Calculated properties

Formula  Space group  Case  Functional  Remark  Result  experiment
Mn2Cr(PO4)3  C2/c  -  r2SCAN+U  -  3d-projected electron count per Mn site in the occupied bands 4.9; mean energy of the filled manganese 3d states measured from the valence band edge -3.81 eV; 3d-projected electron count per Cr site in the occupied bands 4.0; mean energy of the filled chromium 3d states measured from the valence band edge -3.32 eV; 3p-projected electron count per P site in the occupied bands 1.0; mean energy of the filled phosphorus 3p states measured from the valence band edge -6.11 eV  -
PtAu3  I4/mmm  -  r²SCAN  -  reflectance at 450 nm 55 %; reflectance at 550 nm 58 %; reflectance at 633 nm 60 %; reflectance at 650 nm 60 %  -
orthorhombic SrSiO3  Pna21, orthorhombic  T = 600 K  r²SCAN  -  intragrain lattice thermal conductivity along a for a grain size of 100 nm 1.8 W m⁻¹ K⁻¹; lattice thermal conductivity κL of an individual 100 nm crystallite along the b axis 1.1 W m⁻¹ K⁻¹; lattice thermal conductivity along the c axis within a single 100 nm grain 2.2 W m⁻¹ K⁻¹  -
a-Si46N54 (at.%, density 2.964 g/cm³)  -  -  r2SCAN+rVV10  a learned potential made the glass  Young modulus 260.292 GPa; mean bond distance 1.793 Å; formation energy E_f -0.983 eV/atom; pressure (−Tr(σ)/3) -4.132 GPa  -
rhombohedral CoGe(BO3)2  R-3, rhombohedral  -  r2SCAN+U shifted to the HSE06 gap  -  E_onset (direct absorption, α = 1/μm) 5.18 eV; calculated absorption onset relative to the band gap 0.22 eV; E_onset (direct absorption, α = 10/μm) 6.06 eV; α_dir(589 nm) 0.00 per μm; limiting efficiency of a 0.5-micrometre-thick solar cell based on the direct absorption spectrum 0.0 %  -
monoclinic PtGeSe4  C2/m, monoclinic  -  HSE06 with spin–orbit coupling  -  undoped electrical conductivity over relaxation time along the best-conducting direction at 600 K 0.0014 ×10¹⁸ per Ω m s; undoped electrical conductivity over relaxation time along the best-conducting direction at 900 K 0.050 ×10¹⁸ per Ω m s; σ2/τ (undoped, 600 K) 0.00065 ×10¹⁸ per Ω m s; σ2/τ (undoped, 900 K) 0.026 ×10¹⁸ per Ω m s; undoped electrical conductivity over relaxation time along the third principal axis at 600 K 0.00049 ×10¹⁸ per Ω m s; undoped electrical conductivity over relaxation time along the third principal axis at 900 K 0.023 ×10¹⁸ per Ω m s  -
hexagonal ZrMnC  P-62m, hexagonal  -  r²SCAN  -  G 94.3 GPa; Young modulus 241 GPa; lateral contraction ratio ν 0.28; density ρ 7.14 g cm⁻³; bulk modulus under hydrostatic loading 181 GPa; universal anisotropy index A^U 0.80  -
tetragonal PbWO4  -  -  HSE  -  a 5.503 Å; c 12.11 Å; density ρ 8.240 g cm⁻³; average distance from each atom to its closest neighbor 1.927 Å; shortest center-to-vertex distance in the O coordination polyhedron 1.786 Å; longest O–X distance (X = first-shell neighbor) 1.786 Å  a = 5.5, c = 12.12 Å (diffraction), density = 8.23 g/cm³ (tetragonal)
orthorhombic LaIrCuGa5  Imm2, orthorhombic  -  r²SCAN  -  ΔHf -0.52 eV/atom  -
monoclinic ZrO2  P21/c, monoclinic  Cl atom occupying an O lattice site next to a Ga atom occupying a Zr lattice site (ClO–GaZr)  HSE  -  pair binding energy for EF at midgap (> 0 is attractive) 1.55 eV; pair binding energy for EF at the CBM (> 0 is attractive) 1.52 eV; pair binding energy for neutral pair from neutral constituents (> 0 is attractive) 5.62 eV  -
monoclinic Zr4CoCuAs2  Pm, monoclinic  -  r²SCAN  -  net magnetic moment μ 0.00 Bohr magnetons per atom  -
cubic V2SiO4  Fd-3m, cubic  -  r2SCAN+U  -  maximum on-site magnetic moment 2.14 μ_B; net magnetization 0.00 T; lowest energy among non-FM spin configurations, referenced to FM -350 meV per magnetic atom  -
monoclinic La2HgO4  C2/m, monoclinic  -  HSE  -  calculated band gap Eg 3.80 eV  -
a-Sc40O60 (at.%)  -  N in an interstitial position (N_i)  HSE  this method missed its lab check; a learned potential made the glass  std. dev. over sites, vertical level vs. VBM, -3 → -2 0.38 eV  -
orthorhombic FeNi  Pnma, orthorhombic  -  r²SCAN  -  3d-projected electron count per Fe site in the occupied bands 6.7; iron 3d band centre (filled states only, Fermi level at zero) -3.09 eV; 3d-projected electron count per Ni site in the occupied bands 8.8; nickel 3d band centre (filled states only, Fermi level at zero) -2.40 eV  -
hexagonal Ca6IrSb2  P-62m, hexagonal  -  r2SCAN+rVV10  -  density of states at the Fermi level with spin-orbit coupling 0.32 per eV per atom  -
hexagonal CeIr5  P6/mmm, hexagonal  -  r²SCAN  -  net magnetic moment μ 0.04 Bohr magnetons per atom  -
tetragonal Ca2ZnAl7  P4mm, tetragonal  -  r²SCAN  -  ε2 at 3 eV excluding the intraband (Drude) term 24; ε2 at 5 eV excluding the intraband (Drude) term 4.0  -
hexagonal CaPr2  P63/mmc, hexagonal  -  r²SCAN  -  ΔHf 0.02 eV/atom  -
monoclinic AgMg2InSe4  Cm, monoclinic  -  HSE  -  calculated band gap Eg 1.16 eV  -
orthorhombic LaY3S4  Cmmm, orthorhombic  -  r²SCAN  -  bulk modulus 95 GPa  -
triclinic Tm2Cu(SO4)2(TeO3)2  P-1, triclinic  -  r2SCAN+U  -  5d-projected electron count per Tm site in the occupied bands 1.1; mean energy of the filled thulium 5d states measured from the valence band edge -3.70 eV; 3d-projected electron count per Cu site in the occupied bands 9.2; mean energy of the filled copper 3d states measured from the valence band edge -2.91 eV; 5s-projected electron count per Te site in the occupied bands 1.4; mean energy of the filled tellurium 5s states measured from the valence band edge -7.83 eV  -
orthorhombic SrAcPt2  Amm2, orthorhombic  -  r²SCAN  -  ε2 at 3 eV excluding the intraband (Drude) term 14; ε2 at 5 eV excluding the intraband (Drude) term 6.3  -
cubic Ra2GdOsO6  Fm-3m, cubic  -  r²SCAN  -  electron band mass 0.71 m_0  -
rhombohedral ordered Cd0.8Zn0.2Te  R3m, rhombohedral  -  r2SCAN+rVV10  -  net magnetic moment μ 0.00 Bohr magnetons per atom  -
monoclinic Bi3InMo2O12  C2/c, monoclinic  H in an interstitial position (H_i)  r2SCAN with HSE06 band edges  -  ZPL (h⁺ capture at q = 0) 3.00 eV; relaxation energy E_rel (hole capture, initial charge 0) 0.83 eV; mean phonon energy ħω for hole capture at q = 0 78 meV; Huang–Rhys factor S (lower bound, hole capture, q = 0) 10.7; classical hole capture barrier (q = 0) 1.40 eV; luminescence band maximum for radiative capture of a hole by the defect with charge 0 2.16 eV  -
tetragonal La5Pd2Ge  I4/mcm, tetragonal  -  r²SCAN  -  La 5d contribution to N(EF) in states per eV per La atom 0.94; La 4f contribution to N(EF) in states per eV per La atom 0.098; Pd 4d contribution to N(EF) in states per eV per Pd atom 0.15; Ge 4s contribution to N(EF) in states per eV per Ge atom 0.030; Ge 4p contribution to N(EF) in states per eV per Ge atom 0.22  -
CuCrTaO6  P42nm  -  r2SCAN+U  -  electron band mass 0.73 m_0  -
monoclinic CrBr2  C2/m, monoclinic  -  HSE  -  calculated band gap Eg 3.17 eV  -
monoclinic V2P3O10  P21/m, monoclinic  -  Boltzmann equation in the hybrid HSE06  -  relative coherence contribution to the lattice thermal conductivity at 300 K (BTE, HSE06) 5.33 %; mode-averaged phonon linewidth normalized by frequency at 300 K with the HSE06 hybrid functional 1.4 %  -
Mg3Te2Se  Cc  interstitial Mg  HSE  further charges may be stable  charge-state transition level (2+/+) referenced to the VBM 2.53 eV; charge-state transition level (2+/+) under the CBM 0.67 eV; charge-state transition level (+/0) referenced to the VBM 2.74 eV; charge-state transition level (+/0) under the CBM 0.47 eV  -
trigonal Hg3UF6  P-31m, trigonal  -  r2SCAN+rVV10  -  atomic volume 17.0 Å³ per atom  -